First-principles data

Formula  Space group  System  Method  Result  measured
ZrBr$_{3}$  P6$_{3}$/mcm  -  r²SCAN+rVV10  bulk modulus 16 GPa  -
Lu$_{5}$NiPb$_{3}$  P6$_{3}$/mcm  -  r2SCAN  permittivity at 633 nm (ε1) 2.0; permittivity at 633 nm (ε2) 19  -
RbSc(SeO3)2  P63mc  -  GW (G0W0@r²SCAN)  calculated band gap 7.34 eV  optical gap = 4.9 eV (298 K, UV-vis diffuse reflectance)
SrCaNiSi  R3m  -  r²SCAN+rVV10  field gradient Vzz (Sr) -3.81 ×10²¹ V/m²; field gradient's asymmetry (Sr) 0.00; quadrupole coupling size (Sr) 28.1 MHz; highest NQR line (Sr) 4.68 MHz; field gradient Vzz (Ca) 0.04 ×10²¹ V/m²; field gradient Vzz (Ni) 3.38 ×10²¹ V/m²  -
Ta5Ni4As4  I4/m  -  r2SCAN  nearest neighbours (Ni–As) 2.28 Å; nearest neighbours (Ta–As) 2.63 Å  -
Ba$_{3}$Y$_{2}$Cu$_{2}$PtO$_{10}$  C2/m  -  r2SCAN  highest mode slope 5.8 cm-1/GPa; highest mode Gruneisen parameter 1.05; least Gruneisen parameter of modes from 50 cm-1 0.59; bulk modulus 114 GPa  -
Mg2ZnCdPt2O8  Imm2  +1% uniaxial strain along [010]  PBEsol  volume 11.6 Å³ per atom  -
orthorhombic YCuS$_{2}$(100)/monoclinic TaON(111)  -  -  r²SCAN+rVV10  work of separation 1.24 J/m²; shortest distance across 2.18 Å; interface dipole 0.481 eV  -
Cs$_{2}$Rb$_{2}$PuO$_{6}$  C2/m  -  r²SCAN shifted to the HSE06 gap  refractive index at long wavelengths 1.82; electronic permittivity 3.32; refractive index at 589 nm 1.89; birefringence at long wavelengths 0.031; birefringence at 589 nm 0.036; onset of direct absorption at 1 per μm 3.77 eV  -
Sr$_{2}$MnCrO$_{6}$  Fm$\bar{3}$m  -  HSE06  calculated least direct gap 1.05 eV  -
Sr$_{3}$Zn$_{3}$In  Cmcm  -  r2SCAN  permittivity at 633 nm (ε1) -10; permittivity at 633 nm (ε2) 13  -
MgZrNi$_{2}$Sb$_{2}$  I$\bar{4}$2d  -  r2SCAN  bulk modulus 112 GPa  -